{"compound": "zinc manganese aluminum selenide (ZnMnAl₄Se₈)", "space_group": "#81", "method": "r²SCAN+rVV10", "electron effective mass m* [m₀]": 0.80}
{"compound": "ε-Ag₂V₄O₁₁", "method": "DFT (r2SCAN)", "splitting of the top two valence bands [eV]": 0.10}
{"compound": "CdZnTe2", "space_group": "I-42d", "system": "at 300 K", "experiment": "Cd0.5Zn0.5Te (alloy, F-43m): thermal conductivity = 2.473 W/(m K) (295 K, photopyroelectric diffusivity and effusivity)", "method": "r²SCAN+rVV10", "phonon thermal conductivity along the a axis [W/m·K]": 5.5, "lattice thermal conductivity along the b axis [W/m·K]": 5.5, "lattice thermal conductivity along [001] [W/m·K]": 5.0}
{"compound": "Ag2FeGeSe4", "space_group": "Pmn21", "system": "at 300 K", "method": "DFT (r2SCAN)", "lattice thermal conductivity κL of an individual 100 nm crystallite along the a axis [W/m·K]": 0.77, "intragrain lattice thermal conductivity along b for a grain size of 100 nm [W/m·K]": 0.49, "c-axis κph within one 100 nm crystallite [W/m·K]": 0.67}
{"compound": "CoPtGeSi", "space_group": "Pmc21", "method": "DFT (PBEsol)", "bulk modulus [GPa]": 185}
{"compound": "RbScHBP₂O₉", "space_group": "#2", "method": "DFT (r2SCAN)", "√⟨u_a²⟩ of H at 298 K [Å]": 0.234, "H rms displacement from equilibrium along b, ⟨u_b²⟩^(1/2), at 298 K [Å]": 0.240, "H c-axis RMS displacement at 298 K [Å]": 0.157, "√⟨u_a²⟩ of B at 298 K [Å]": 0.090, "B rms displacement from equilibrium along b, ⟨u_b²⟩^(1/2), at 298 K [Å]": 0.082, "B c-axis RMS displacement at 298 K [Å]": 0.079}
{"compound": "Ag2I4BrCl", "space_group": "Pm", "method": "DFT (PBEsol)", "volume per atom [A^3/atom]": 34.1}
{"compound": "LuPoBr", "space_group": "#59", "method": "r²SCAN+rVV10", "energy above the hull (EAH) [meV per atom]": 34, "atomization energy per atom [eV/atom]": 4.39, "calculated density [g cm⁻³]": 7.48, "heat of formation with spin-orbit effects included [eV/atom]": -1.478}
{"compound": "Rb₂GeP₂", "space_group": "#72", "method": "r²SCAN+rVV10", "Ge quadrupolar coupling magnitude [MHz]": 7.04, "maximum germanium nuclear quadrupole resonance (NQR) frequency [MHz]": 1.14, "phosphorus electric field gradient (Vzz) [×10²¹ V/m²]": -8.72, "phosphorus electric field gradient (EFG) asymmetry parameter": 0.86}
{"compound": "cubic CdSe", "space_group": "#216", "experiment": "CdSe (P63mc): bulk modulus = 55 GPa", "method": "r²SCAN+rVV10", "bulk modulus [GPa]": 54}
{"compound": "CrCoH", "space_group": "Pmma", "method": "DFT (r2SCAN)", "ε2^inter(0.5 eV)": 39, "ε2^inter(0.75 eV)": 37, "ε2^inter(1 eV)": 35, "ε2^inter(1.25 eV)": 35, "ε2^inter(1.5 eV)": 35, "ε2^inter(2 eV)": 34}
{"compound": "rubidium arsenide (RbAs)", "space_group": "#19", "method": "DFT (r2SCAN)", "powder SHG coefficient [pm/V]": 4.09, "largest nonlinear optical coefficient d with fundamental and second harmonic polarised in the same direction [pm/V]": 5.59, "Miller coefficient [pm/V]": 0.026}